DFT results

Task: estimate the r2SCAN+rVV10 result for RbMgInBr₄ [P2₁/m, No. 11].
Answer: hull distance 51 meV per atom, cohesive energy (E_coh) 3.08 eV/atom and calculated density 3.79 g cm⁻³

Task: estimate the PBEsol+DMFT at 600 K with U = 7.7 eV, no U on the anions and a fixed double counting result for Ni₄Sb [I4/m, No. 87] (u: 7.7, double counting: fixed, bands: pbesol, kelvin: 600).
Answer: DMFT magnetic-ion character of the band-edge states (lesser of the two edge values, 0 if there is no gap or a broad band defines it) 0.00 %

Q: What does r2SCAN meta-GGA give for Sr3Pd2P4 [C2/m]?
A: The (1/ρ)(dρ/dT) at 300 K is 0.36 % per K, the specific electrical resistance at 77 K is 14 μΩ-cm, the 8 nm wire resistivity at 300 K along the best of three axes is 55 μΩ-cm, the current-weighted electron mean free path at 300 K is 3.6 nm, the Drude relaxation time at 300 K is 5.5 fs and the κ_el at 300 K from the Wiedemann–Franz relation is 8.7 W/m-K.

Q: What does DD-RSH-CAM give for a vacant zinc site in ordered ZnSiAs₀.₅P₁.₅ [C2, No. 5] (remark: further charges may be stable)?
A: The (-/2-) defect level above the top of the valence band is 0.73 eV and the (-/2-) defect level below the bottom of the conduction band is 1.21 eV.

Q: What does PBEsol+D3(BJ) give for Cs2AuCl [Cmcm] (-1.2% biaxial strain in the (001) plane)?
A: The theoretical band gap is 0.73 eV.

Task: estimate the HSE06 hybrid DFT result for ThS₂ (thorium(IV) sulfide) [Fm3̄m, No. 225].
Answer: V/N 24.6 A^3/atom
As measured, ThS2 (Pnma) has a volume of 22.29 Å³/atom (diffraction).

Task: estimate the r2SCAN meta-GGA result for AgPdIO₆ [P3̄1c, No. 163].
Answer: conduction-band effective mass 1.40 mₑ

Q: What does r2SCAN meta-GGA give for SrAu2Al2 [I4/mmm]?
A: The unscreened Drude ħω_p is 6.24 eV, the lowest principal unscreened plasma frequency is 5.93 eV, the lowest plasmon excitation energy is 9.56 eV, the LSPR quality factor −ε′/ε″ (λ = 633 nm) is 1.4, the solar absorptance of an opaque sample is 24 % and the T_vis of a 10 nm film is 35 %.